- Ba1 Ca1 Fe1 O6 Sr1 (F-43m): r2SCAN+U average atomic basin volume of barium from Bader analysis 21.8 Å³, average atomic basin volume of strontium from Bader analysis 17.4 Å³, average atomic basin volume of calcium from Bader analysis 10.4 Å³, average atomic basin volume of iron from Bader analysis 6.0 Å³, average atomic basin volume of oxygen from Bader analysis 13.3 Å³
- Al2 Ba1 Br8 (P2/c): r2SCAN+rVV10 density of states effective mass of holes 3.4 m_0, effective valence band density of states (300 K) 1.6e+20 cm^-3, energy spacing of the two uppermost valence bands 0.00 eV
- N7 P4 Tl1 (Pmn2_1): DFT-r2SCAN volume per atom 11.9 Å^3/atom
- O8 Pa1 Sc1 Ti2 (I-4): DFT-r2SCAN effective mass of electrons in the (001) plane 7.2 m_0
- Cu1 Ge1 K3 Si3 (Pmn2_1), neutral vacant copper site, copper chemical potential at its upper limit: DFT-r2SCAN formation energy E_f 1.40 eV
- non-crystalline 29.1Al2O3–28.3In2O3–42.5ZnO (mol%): r2SCAN+rVV10 (remark: a learned potential made the glass) mass per unit volume 5.197 g/cm^3, modulus of elasticity 107.421 GPa, avg. CN of cations 4.727, bond length (mean) 1.988 Å, formation energy per atom (E_form) -2.269 eV atom⁻¹
- Cs1 F6 K1 Rh1 (P312): DFT-r2SCAN energy offset ΔE to the next same-spin valence band 0.00 eV, ΔE to VB top of opposite spin 0.34 eV
- Ag2 Ga2 La1 Sr1 (P-3m1): DFT-r2SCAN volume per atom 25.3 Å^3/atom
- La6 Pt1 Zn5 (Cmmm): DFT-r2SCAN bulk modulus K 56 GPa
- Ag2 Au1 Sn4 (C2/m), (001)-plane biaxial strain: +1.5%: DFT-r2SCAN volume per atom 23.8 Å^3/atom
- Ag1 Ga2 Li1 Te4 (I-4): r2SCAN+rVV10 u_rms,∥c(Te, 298 K) 0.131 Å, square root of the mean-square displacement (MSD) of Te along an axis normal to c at 298 K 0.124 Å
- Sn2PtS4Se2 (P3m1): HSE06+D3(BJ) electron band mass 0.43 m_0
- Cu2 Ge1 Se3 (Cc), neodymium incorporated on the copper sublattice, 4a site (0, 0.08, 0), most favorable growth conditions for the defect: r2SCAN with HSE06 band edges (remark: further charges may be stable) formation energy with the Fermi level at midgap 2.50 eV
- Tl3Cu3Ta2S8 (C2): r2SCAN+rVV10 S 3p PDOS per atom integrated over occupied states 4.6, S 3p-band center vs. VBM (occupied states) -2.94 eV
- Ga8 Ir1 Y2 (P4/mmm): DFT-r2SCAN ω_p 5.18 eV, rms electron group velocity at E_F 7.69 ×10⁵ m/s, bulk resistivity × electron mean free path 14.9 ×10⁻¹⁶ Ω m², ω_p,min 3.59 eV, plasma frequency along the direction where it is highest 5.82 eV, best-axis ρλ 12.1 ×10⁻¹⁶ Ω m²
- molybdenite (MoS2) (P6_3/mmc): r2SCAN + SOC (remark: The undoped crystal's own electrons and holes change the coefficient by 10 μV/K or more up to 10¹⁸ per cm³ at 900 K, and the second set's often at heavier doping and lower temperature too. Those values hang on the gap, and on giving electrons and holes the same relaxation time. r2SCAN usually makes a gap too narrow. HSE06 gives these bands a gap of 1.46 eV) σ_aa/τ at zero doping and T = 600 K 0.00054 ×10¹⁸ per Ω m s, σ_aa/τ at zero doping and T = 900 K 0.027 ×10¹⁸ per Ω m s, σ_cc/τ at zero doping and T = 600 K 0.00039 ×10¹⁸ per Ω m s, σ_cc/τ at zero doping and T = 900 K 0.019 ×10¹⁸ per Ω m s
- Li2O (P42/mnm), -3.6% biaxial strain in the (110) plane: DFT-PBEsol volume per atom 8.8 Å^3/atom; vs experiment: unstrained Li2O (Fm-3m): volume 8.26 Å³/atom (diffraction)
- Ag1 In1 Zr1 (F-43m): DFT-r2SCAN relative total energy ΔE of the ZrBeSi-type polymorph -85 meV atom⁻¹
- Li1 O6 Sb1 Sr3 (R-3c): DFT-r2SCAN ε_inf 3.41, lattice contribution to the static dielectric constant 10.7, refractive index n 1.85, birefringence 0.021, normal-incidence reflectance below the band gap 0.089, electronic polarizability 16.5 Å³ per formula unit
- Al2 As2 K2 O7 (P-3m1): DFT-r2SCAN effective mass of electrons in the (001) plane 1.1 m_0, electron effective mass m_e* along the c direction 0.94 m_0
- AuGa2 in contact with GaN(0001): DFT-r2SCAN areal energy density of the interface 1.21 J/m^2
- As4 Pb1 Rb4 Sn1 (I222): DFT-PBEsol volume per atom 36.6 Å^3/atom
- F1 H3 K1 O4 P1 (P2_1/c): DFT-r2SCAN rms vibrational amplitude of K in the a direction at 298 K 0.161 Å, root-mean-square displacement of potassium atoms along b at 298 K 0.176 Å, u_rms,∥c(K, 298 K) 0.157 Å, rms vibrational amplitude of H in the a direction at 298 K 0.183 Å, root-mean-square displacement of hydrogen atoms along b at 298 K 0.169 Å, u_rms,∥c(H, 298 K) 0.179 Å
- Pt4 Ru1 (I4/m): DFT-r2SCAN resistivity–mean free path product along the worst axis 7.45 ×10⁻¹⁶ Ω m², spin polarisation of the current 9 %